Calculated properties

Calculations on B2 Cd1 F1 K1 O6 Zn2 (P-31c) with r²SCAN yield a vibrational free energy (50 K) of 80 meV/atom, a vibrational free energy (100 K) of 78 meV/atom, a vibrational free energy (200 K) of 66 meV/atom, a vibrational free energy (298 K) of 47 meV/atom, a vibrational free energy (600 K) of -44 meV/atom and a vibrational free energy (1000 K) of -217 meV/atom.
With r2SCAN+rVV10 shifted to the HSE06 gap, we obtain for C7H16AgN3O4 (P-1) a refractive index at long wavelengths of 1.68, an electronic permittivity of 2.82, a refractive index at 589 nm of 1.70, a birefringence at long wavelengths of 0.096, a birefringence at 589 nm of 0.103 and a Abbe number of 49.
Calculations on Br6 Na1 Sc1 Sn1 (P-31c) with r2SCAN+rVV10 yield an energy above hull of 40 meV/atom, a cohesive energy of 3.47 eV/atom, a density of 4.05 g/cm³ and a formation energy with spin-orbit coupling of -1.499 eV/atom.
With r2SCAN with hybrid band edges, we obtain for a-B0.6Al0.4O1.5 on a Si substrate (remark: a learned potential made the glass; this method failed its lab check) an electron barrier of 2.439 eV and a hole barrier of 5.264 eV.
Calculations on Ir1 Ru3 W4 (Fmm2) with SG4 yield a density of states within about 0.2 eV of the Fermi level of 0.974 states/eV per atom.
With r2SCAN+U, we obtain for iron(II) niobate (P21/c) a volume of 12.3 Å³/atom. Experimentally, FeNb2O6 (Pbcn) has a volume of 11.43 Å³/atom (diffraction).
Calculations on Ba3 Ca1 Sr2 Te6 (C2/m) with r2SCAN+rVV10 yield an elastic constant (C46) of -5.3 GPa.
With r2SCAN+rVV10, we obtain for BaAg2ThBr8 (P-1) a field gradient Vzz (Ag) of -10.3 ×10²¹ V/m², a field gradient's asymmetry (Ag) of 0.61, a field gradient Vzz (Ba) of 8.68 ×10²¹ V/m², a field gradient's asymmetry (Ba) of 0.50, a quadrupole coupling size (Ba) of 49.5 MHz and a highest NQR line (Ba) of 25.8 MHz.